[revPBE0] In3AlP4 [Amm2]: calculated smallest direct gap = 2.651 eV [measured: In3AlP4 (alloy, P63mc): band gap = 2.05 eV (nanostructure, 300 K, cathodoluminescence)]
[r²SCAN] Ba2MgS2BrCl [I4mm]: volume = 28.7 Å³ per atom
[HSE12s] Pt2IrZn [Cmmm] (remark: without LO-TO splitting): top optical phonon = 206 cm⁻¹
[r²SCAN+U] Mn(SO4)F [P-1]: elastic constant (C44) = 35.3 GPa, elastic constant (C55) = 45.4 GPa, elastic constant (C66) = 17.1 GPa, elastic constant (C14) = -4.6 GPa, elastic constant (C15) = -21.7 GPa, elastic constant (C16) = 19.1 GPa
[HSE06] Sc2SiO5 [I41/amd]: calculated band gap = 4.52 eV
[r²SCAN+U] KFe2(HSeO3)(SeO3)3 [P2]: bulk modulus = 44 GPa
[r²SCAN] Al2CO [R-3m], at 12 GPa: calculated band gap = 1.45 eV
[r²SCAN] ZnSiAsP [Cc] (remark: signs depend on the cell's orientation): piezoelectric stress coefficient (e31) = 0.13 C/m², piezoelectric stress coefficient (e32) = -0.12 C/m², piezoelectric stress coefficient (e33) = 0.00 C/m², piezoelectric stress coefficient (e35) = -0.01 C/m²
[r²SCAN] Sc2Ti2Sn2O [I4/mmm]: calculated band gap with spin-orbit coupling = 0.00 eV
[r²SCAN+rVV10] NbSbF10(001) surface [P-1], F-terminated, with F and F beneath: tensile surface stress averaged over directions = 0.0 N/m
[PBEsol] BeZn5S6 [P3m1]: lowest optical phonon at the zone centre (negative if imaginary) = 44.34 cm⁻¹, mean electronic relative permittivity = 5.905, long-wavelength refractive index (mean over directions) = 2.430, birefringence (extraordinary less ordinary index) = 0.042
[PBEsol] CoMn2Ni [P4/mmm], on the lattice of CoPt2Ni: mean distance to the nearest neighbour = 2.612 Å, mean distance from the Mn site to its 12 nearest neighbours = 2.635 Å
[MACE-MPA-0 (machine-learned potential)] Ir2In2B [Immm], P = 1.5 GPa (remark: without LO-TO splitting): top optical phonon = 530 cm⁻¹
[PET-MAD-S 1.6 (machine-learned potential)] PtPbSe [Pca2_1]: lowest optical phonon at the zone centre (negative if imaginary) = 59.21 cm⁻¹
[r²SCAN] Zn4OS3 [P-43m]: volume = 17.4 Å³ per atom
[r²SCAN] YNi4Ga2Al(11-20) surface [R-3m], thickness t = 10.0 Å: mean distance to the nearest neighbour = 2.422 Å, distance between the film's outermost nuclei = 8.154 Å, shortest distance between two atoms = 2.298 Å
[PBEsol+DMFT] KRhS2 [R3m]: largest lasting moment of a d shell in the paramagnet = 0.023 μB, largest instantaneous moment of a d shell = 1.162 μB
[r²SCAN] FeNiAl2 [P4/mmm]: interband ε2 (3 eV) = 10, interband ε2 (5 eV) = 7.9
[HSE06] D022 TaPt3 [I4/mmm]: elastic constant C13 = 231.2 GPa, elastic constant C33 = 421.3 GPa, elastic constant C44 = 156.5 GPa, Poisson's ratio (Hill average) = 0.313, longitudinal speed of sound in a polycrystal = 4.730 km/s, transverse speed of sound in a polycrystal = 2.467 km/s
[r²SCAN+U] Tl4FeF6 [P4/mnc]: energy above hull = 57 meV/atom, density = 7.45 g/cm³, formation energy with spin-orbit coupling = -1.961 eV/atom
[a fit to the RPA's screening (on r²SCAN's bands)] InGeSe [R-3m]: inverse range of the screening = 1.15 Å⁻¹
[HSE06+SOC] interface of In0.6875Ga0.3125As with In0.125Al0.8125Ga0.0625As0.625Sb0.375, pseudomorphic on InP(001): electron barrier from the first layer into the second = 1.05 eV, hole barrier from the first layer into the second = 0.0470 eV, calculated first layer's gap = 0.477 eV, calculated second layer's gap = 1.58 eV
[r²SCAN+U] vanadium(II) oxide [Pmmn], T = 300 K: frequency below which heat is carried in 100 nm grains (50%) = 170 cm-1, frequency below which heat is carried in 100 nm grains (90%) = 276 cm-1
[r²SCAN] Sc2Pd2Ga3Al [Cm]: reflectance (450 nm) = 49 %, reflectance (550 nm) = 53 %, reflectance (633 nm) = 54 %, reflectance (650 nm) = 55 %
[B1WC] GeCu2O4 [C2/c]: calculated band gap = 2.38 eV
[r²SCAN] La3CoGa10 [Pmmm]: interband ε2 (0.5 eV) = 54, interband ε2 (0.75 eV) = 36, interband ε2 (1 eV) = 27, interband ε2 (1.25 eV) = 26, interband ε2 (1.5 eV) = 25, interband ε2 (2 eV) = 23
[r²SCAN] Co2Sn5 [C2/c]: mean Bader charge (Co) = -0.49 e, mean Bader charge (Sn) = 0.19 e
[the study of a defect (r²SCAN, against HSE06's band edges)] BaHfGe3O9 [P-6c2], H at an interstitial site: defect's formation energy in mid-gap, under the growth that favours it = 0.37 eV
[r²SCAN+U] CaLaMnTiO6 [Pc]: field gradient Vzz (Ti) = 3.05 ×10²¹ V/m², field gradient's asymmetry (Ti) = 0.75, quadrupole coupling size (Ti) = 18.2 MHz, highest NQR line (Ti) = 3.67 MHz
[PBEsol] yttrium orthoniobate [P2/c], P = 5 GPa: static permittivity = 16.7
[r²SCAN+SOC] stannous phosphite [Cc], electrons in the conduction band: Seebeck coefficient at 300 K (doping 1e+18 per cm³) = -654 μV/K, Seebeck coefficient at 300 K (doping 1e+19 per cm³) = -456 μV/K, Seebeck coefficient at 300 K (doping 1e+20 per cm³) = -266 μV/K, Seebeck coefficient at 300 K (doping 1e+21 per cm³) = -110 μV/K
[r²SCAN+rVV10] non-crystalline Y0.66Zr0.18Si0.09Hf0.07O1.67 (remark: a learned potential made the glass; this method failed its lab check; its conductivities tend to be low): Allen-Feldman thermal conductivity (600 K) = 0.980 W/(m K)